{"compound": "AgCuI2", "space_group": "P4/nmm", "method": "optB86b-vdW", "mean atomic volume [Å³ per atom]": 28.5}
{"compound": "tetragonal PtS", "system": "-2.25% uniaxial strain parallel to [001]", "measured": "unstrained PtS (P42/mmc): volume 18.36 Å³/atom (diffraction)", "method": "GFN1-xTB (tight binding)", "remark": "doubtful: it relaxed to a cell whose proportions differ from the given one's by over 8%", "mean atomic volume [Å³ per atom]": 18.7}
{"compound": "cubic BAs", "system": "+1.5% (001) biaxial strain", "measured": "unstrained BAs (F-43m): volume 13.63 Å³/atom (diffraction)", "method": "PBE", "mean atomic volume [Å³ per atom]": 14.3}
{"compound": "MnCo2B3", "space_group": "Pnma", "method": "r2SCAN", "mean atomic volume [Å³ per atom]": 7.9}
{"compound": "Hf2Ni7Si5", "space_group": "I4/mmm", "method": "r2SCAN", "mean atomic volume [Å³ per atom]": 12.5}
{"compound": "NaAgCl2", "space_group": "P4/mmm", "method": "PBE+D3(BJ)", "mean atomic volume [Å³ per atom]": 21.5}
{"compound": "Ta2WCu", "space_group": "P4/mmm", "method": "MACE-MPA-0 (machine-learned potential)", "mean atomic volume [Å³ per atom]": 16.2}
{"compound": "GeSbCl", "space_group": "P3m1", "method": "r2SCAN+rVV10", "mean atomic volume [Å³ per atom]": 30.8}